## CuAuAl$_{2}$S$_{4}$ (space group I$\bar{4}$), at 2 GPa
r2SCAN+D3(BJ) results
calculated VBM–CBM gap: 1.82 eV

## (C$_{3}$H$_{5}$ON$_{2}$)(NO$_{3}$) (space group Cc)
r2SCAN+rVV10 results
ΔE$_{f}$: -0.26 eV/atom

## CaPdNiP$_{2}$ (space group F222)
r2SCAN+rVV10 results
DOS within ~0.4 eV of E$_{F}$: 0.442 states/eV per atom

## C15H11Cl2N3O2S (space group P-1)
r2SCAN+rVV10 shifted to the HSE06 gap results
n (λ = 589 nm, E at 25° to b): 1.66
refractive index at 589 nm at 15° to the c axis: 1.92
refractive index at 589 nm in a direction 25° from the a axis: 2.05

## Sr$_{2}$In$_{3}$Bi$_{2}$ (space group C2/m)
r2SCAN+rVV10 results
centroid of the occupied Bi 6p PDOS (E$_{F}$ = 0): -2.57 eV

## ZnAu2O4 (space group I41/a)
r2SCAN + SOC results
undoped Seebeck coefficient at 900 K in the density-of-states scattering model: 705 uV/K

## Ag$_{2}$MgSiSe$_{4}$ (space group I$\bar{4}$)
DD-r2SCANH with spin-orbit coupling results
minimum direct energy gap less the fundamental gap with the dielectric-dependent hybrid DD-r²SCANH: 0.05 eV

## SrAuBi (space group F$\bar{4}$3m), neutral $\mathrm{V_{Au}}$, 24-atom cell, from the pure elements
AM05 results
remark: doubtful: it includes the strain energy of another functional's geometry
formation enthalpy: 0.39 eV

## Bi3InSe6 (space group P21/m)
r2SCAN shifted to the HSE06 gap + SOC results
refractive index at 589 nm at 12° to the c axis: 4.42
refractive index at 589 nm in a direction 10° from the a axis: 4.56
n$_{b}$(589 nm): 4.82

## Rb3BiPu2O9 (space group P3m1)
HSE06 results
calculated E$_{g}$^dir: 2.36 eV

## FeCo8 (space group I4/mmm)
r2SCAN results
Fe 3d orbital occupancy per atom: 6.7
centroid of the occupied Fe 3d PDOS (E$_{F}$ = 0): -3.07 eV
Co 3d orbital occupancy per atom: 7.8
centroid of the occupied Co 3d PDOS (E$_{F}$ = 0): -2.89 eV

## Mg$_{12}$Cu$_{4}$Zn$_{8}$Sn$_{12}$N (space group P3m1), no spin
r2SCAN results
cell volume per atom: 20.7 Å3/atom

## K$_{2}$AlInSb$_{2}$ (space group P2/m), 2 + 2 superlattice
HSE06 results
direction-averaged hole mass m$_{h}$ (harmonic mean): 0.460 m₀

## KSc$_{4}$Zr$_{4}$Nb$_{2}$C$_{9}$F$_{2}$ (space group R3m)
r2SCAN+rVV10 results
ρ: 5.36 g/cm^3
energy relative to competing phases: 37 meV per atom
DOS at the Fermi level: 0.12 per eV per atom

## YInRu$_{2}$O$_{7}$ (space group Imma)
PBEsol results
remark: not the ground state; doubtful
cell volume per atom: 11.4 Å3/atom

## Ba$_{2}$La$_{2}$CoTe$_{2}$O$_{12}$ (space group R$\bar{3}$)
r2SCAN+U results
magnetic moment per atom: 0.00 Bohr magnetons per atom
lab value: saturation moment per atom 0.1105 μB (powder, in a saturating field, 1.3 K, pulsed-field magnetisation)